First-principles data

AuTeSe (space group P3m1) | r²SCAN+rVV10 | density of states at the Fermi level with spin-orbit coupling: 0.41 per eV per atom
RbSnCl2F (space group P21/m) | r²SCAN+rVV10 | ΔE(VB1–VB2): 0.26 eV
ilmenite-type MnSnO₃ | PBEsol (remark: not the ground state) | cell volume per atom: 11.9 Å³/atom; vs lab value: volume = 12.02 Å³/atom (diffraction)
Mg₂InWO₆ (space group P1) | r²SCAN+U | N_v at 300 K: 1e+21 per cm³ | valence-band separation E_v1 − E_v2 within the VBM spin channel: 2.19 eV | energy separation between the spin-up and spin-down valence-band maxima: 2.18 eV